Calculated properties

Formula  Symmetry  System  Theory  Remark  Result  expt.
GaAs(100) contacted by W  -  -  DFT (r2SCAN)  -  interface energy 2.08 J/m²  -
Sr2NiCu  P63/mmc  -  DFT (r2SCAN)  -  calculated band gap 0.00 eV  -
ZB GaAs  -  As_Ga-Ga_As  hybrid DFT (HSE06)  -  binding energy (positive if they attract) (Fermi level at the valence band's top) 1.28 eV; binding energy (positive if they attract) (Fermi level at mid-gap) 2.26 eV; binding energy (positive if they attract) (Fermi level at the conduction band's bottom) 1.62 eV; binding energy (positive if they attract) (between neutral defects) 2.68 eV  -
TbCd3  Cmcm  -  DFT (r2SCAN)  -  absorption of a small sphere in water (400 to 700 nm) 20 μm²/μm³; absorption of a small sphere in water (700 to 1350 nm) 5.1 μm²/μm³  -
TiMnCa2O6  P2_1/c, No. 14  -  r2SCAN+U  -  mean phonon frequency (Ca) 211 cm-1; mean phonon frequency (Mn) 341 cm-1; mean phonon frequency (Ti) 307 cm-1; mean phonon frequency (O) 426 cm-1  -
W3Si5C8  Pm, No. 6  point defect N_C (site 6 of 8), site fraction 1/16  r2SCAN+SOC  doubtful: the cells may differ in a second way, such as a distortion that only some of them made, so their differences needn't come from the stated change  density of states within about 0.4 eV of the Fermi level 0.254 states/eV per atom  -
WV2Nb  Fm-3m, No. 225  -  DFT (r2SCAN)  -  states at Fermi level with spin-orbit coupling 1.29 per eV per atom; cohesive energy with spin-orbit coupling 5.81 eV/atom  -
WCaSbO6  C2/c, No. 15  -  r2SCAN+U  -  hole mass (at 9° from a) 4.4 m_e; hole mass (at 9° from the normal to the ab plane) 13 m_e; hole mass (along b) 16 m_e  -
AgAsOF4  P21/c  -  r2SCAN with spin–orbit coupling  -  valence spin splitting 0.00 meV; valence spin splitting coefficient α 0.00 eV Å; conduction spin splitting 0.00 meV; conduction spin splitting coefficient α 0.00 eV Å  -
TaGaO4  Cmmm, No. 65  +3% axial strain in the [100] direction  QSGW  -  calculated band gap 4.54 eV  unstrained TaGaO4 (P2/c): band gap 4.61 eV (powder, diffuse reflectance)
CoCuCsS2  I-4m2, No. 119  +1.5% axial strain in the [001] direction  DFT (PBEsol)  -  magnetic moment 0.53 μB per atom  -
tavorite-type LiCrPO4F  -  -  r2SCAN+U  the magnetic order is undecided  largest atomic moment 2.43 μB; magnetisation 0.41 T; lead of parallel spins over the best other order 0.0 meV per magnetic atom  -
LiNa2PS4  I-42m, No. 121  -  hybrid DFT (HSE06)  -  calculated least direct gap 3.41 eV; calculated band gap with spin-orbit coupling 3.40 eV  -
Sn2NiF6  P-3, No. 147  -  r2SCAN+U+rVV10  -  electron effective mass 4.70 electron masses  -
Pd3Au  Imm2  -  DFT (r2SCAN)  -  states at Fermi level with spin-orbit coupling 1.19 per eV per atom  -
BiDy3O7  Cmcm, No. 63  -  hybrid DFT (HSE06)  4f levels left out  calculated band gap 2.74 eV  -
CaCN2  R-3m, No. 166  -  r2SCAN+rVV10  -  volume 14.3 Å³ per atom  volume 14.54 Å³/atom (diffraction)
BiAl5Ca5  P-6m2, No. 187  -  HSE06 with spin-orbit coupling  -  calculated band gap 0.00 eV  -
Tl3K2Cl5  C2/m, No. 12  -  hybrid DFT (HSE06)  -  calculated least direct gap 3.36 eV; calculated band gap with spin-orbit coupling 3.16 eV; calculated least direct gap with spin-orbit coupling 3.21 eV  -
Bi4Ag3Y3  I-43d, No. 220  -  hybrid DFT (HSE06)  -  calculated band gap 0.86 eV  -
VBa3S5  Pnma, No. 62  -  r2SCAN+rVV10  -  mean Bader charge (Ba) 1.49 e; mean Bader charge (V) 1.52 e; mean Bader charge (S) -1.20 e  -
CuLaCa2Se4  Cmcm, No. 63  -  r2SCAN+rVV10  -  field gradient Vzz (Ca) 0.69 ×10²¹ V/m²; field gradient's asymmetry (Ca) 0.35; quadrupole coupling size (Ca) 0.676 MHz; highest NQR line (Ca) 0.143 MHz; field gradient Vzz (La) -9.22 ×10²¹ V/m²; field gradient's asymmetry (La) 0.58  -
GaZnAg  C2/m, No. 12  -  DFT (r2SCAN)  -  field gradient Vzz (Ga) -4.01 ×10²¹ V/m²; field gradient's asymmetry (Ga) 0.00; quadrupole coupling size (Ga) 16.6 MHz; highest NQR line (Ga) 8.28 MHz  -
non-crystalline Y2O3  -  point defect C_Y, site average  hybrid DFT (HSE06)  this method missed its lab check; a learned potential made the glass; only 2 of 5 sites gave a value  vertical level above valence band (charge 0 to -1) 4.13 eV; vertical level below conduction band (charge 0 to -1) 1.07 eV  -